First-principles data

## Mo3Sb7 [Im-3m]
PBEsol with spin–orbit coupling results
temperature coefficient of resistance (TCR) at 300 K: 0.35 % per K
electrical resistivity at 77 K: 44 μΩ cm
300 K resistivity of a 8 nm line along the most conductive of the three axes: 280 μΩ cm
current-weighted average electron MFP ⟨ℓ⟩ at 300 K: 1.2 nm
Drude lifetime τ_D at T = 300 K: 4.9 fs
carrier thermal conductivity at 300 K according to the Wiedemann–Franz law: 2.9 W m-1 K-1

## Co₂WAl [#225]
DFT-r2SCAN results
bulk modulus: 234 GPa

## LaCu₂Zn [#62]
DFT-r2SCAN results
Zn quadrupolar coupling constant C_Q (absolute value): 9.65 MHz
Zn NQR frequency ν_NQR (highest line): 2.77 MHz

## AlTi₄N₃ MAX phase
DFT-r2SCAN results
dω/dP of the highest-frequency phonon: 3.8 cm-1/GPa
γ_i of the highest-frequency mode: 1.30
minimum mode Grüneisen parameter for frequencies at or above 50 cm-1: 1.1
K_0: 212 GPa
lab value: bulk modulus 216 GPa (powder, synchrotron X-ray diffraction in a diamond anvil cell to 55 GPa)

## SrCr₂F₆ [#12]
r2SCAN+U results
rigidity modulus: 17.1 GPa
Young modulus: 46.6 GPa
negative ratio of transverse to axial strain: 0.36
volumetric mass density: 3.67 g/cm³
bulk modulus: 53.1 GPa
A^U: 3.3

## Hf₆Ge₇Se₇ [#38]
DFT-r2SCAN results
mean atomic volume: 20 Å3/atom

## Cd₂NiF₆ [#136]
r2SCAN+U results
effective hole mass parallel to the ab plane: 3.9 m_e
c-axis hole effective mass: 4.7 m_e

## CaTi₂O₅ [#63], temperature: 300, carriers: holes, doping: 19
DFT-r2SCAN results
effective polar-mode energy E_po: 80 meV
longitudinal modulus used as AMSET input: 257 GPa

## Ca₂TiRh₄As₃ [#115]
DFT-r2SCAN results
Im ε_inter at ħω = 0.5 eV: 56
Im ε_inter at ħω = 0.75 eV: 27
Im ε_inter at ħω = 1 eV: 19
Im ε_inter at ħω = 1.25 eV: 24
Im ε_inter at ħω = 1.5 eV: 14
Im ε_inter at ħω = 2 eV: 18

## InTeS₂ [#166]
r2SCAN+rVV10 results
mean atomic volume: 25 Å3/atom

## Cu₃GeS₄ [#121]
r2SCAN+rVV10 results
bulk modulus: 91 GPa

## ordered AgInTe₀.₅Se₁.₅ [#5]
TASK results
calculated energy band gap: 1.0 eV